DFT results

Compound  Space group  Functional  Remark  Result  experiment
Cs₂HgO₂  I4/mmm  r2SCAN  -  mean atomic volume 28.6 A^3/atom  volume = 27.46 Å³/atom (diffraction)
NaGe₂N₃  Cmc2₁  r2SCAN  without LO-TO splitting  maximum zone-center phonon frequency (no LO-TO splitting) 922 cm⁻¹  -